Within PBE0, zircon-type ScPO4 (I41/amd) is found to have a calculated band gap of 7.5 eV. When it is measured, the optical gap is 7.5 eV (powder, exciton peak in VUV luminescence excitation spectrum).

Within r2SCAN+rVV10, R-3m CaCN2(01-12) on P63/mmc Mg3BN3(10-10) is found to have a work of separation of 1.35 J/m², a shortest distance across of 2.09 Å and an interface dipole of 0.181 eV.

Within r2SCAN, YbPdSn2 (Cmcm) is found to have a mean Bader basin volume (Yb) of 17.5 Å³, a mean Bader basin volume (Pd) of 22.1 Å³ and a mean Bader basin volume (Sn) of 25.6 Å³.

Within r2SCAN+rVV10 with HSE06 band edges, HfO2(111) [P21/c] with a Pt2Si(100) [I4/mmm] overlayer (remark: this method failed a lab check: a barrier's change between two metals on one substrate) is found to have an electron barrier of 2.02 eV and a hole barrier of 3.64 eV.

monoclinic La4RhAg (C2/c) was studied in r2SCAN, where its formation energy equals -0.4 eV per atom.

Within r2SCAN+rVV10, monoclinic Rb3LaU2Te6 (C2/m) is found to have a volume of 39 Å³ per atom.

Within r2SCAN+rVV10, triclinic C8H6ClNO4 (P-1) is found to have a mean electron effective mass of 5.50 electron masses.

Within r2SCAN, KCO2N3 (P21/c) is found to have an electron density of states mass of 7.2 m_e, an effective density of conduction states at 300 K of 4.8e+20 per cm³, a distance to the next conduction band of 0.00 eV, a hole mass of 8.5 m_e, a hole density of states mass of 8.2 m_e and an effective density of valence states at 300 K of 5.9e+20 per cm³.

Within PET-OMat-S (machine-learned potential), hexagonal AgCu (P63/mmc) is found to have a lowest optical phonon at the zone centre (negative if imaginary) of 85.19 cm⁻¹.

Within r2SCAN, Ba2InF7 (P21/c) is found to have a mean Bader charge (Ba) of 1.74 e, a mean Bader charge (In) of 2.19 e and a mean Bader charge (F) of -0.81 e.

Im-3m K(110) on Im-3 IrSb3(110) was studied in r2SCAN+rVV10, where its shortest distance across equals 3.22 Å.

Mg on Hf's site next to Sc on Hf's site in monoclinic HfO2 (P21/c) was studied in HSE06, where its metastable transition level above valence band (-1/-2) equals 1.84 eV, its metastable transition level below conduction band (-1/-2) equals 3.85 eV, its metastable transition level above valence band (-2/-3) equals 1.45 eV and its metastable transition level below conduction band (-2/-3) equals 4.23 eV.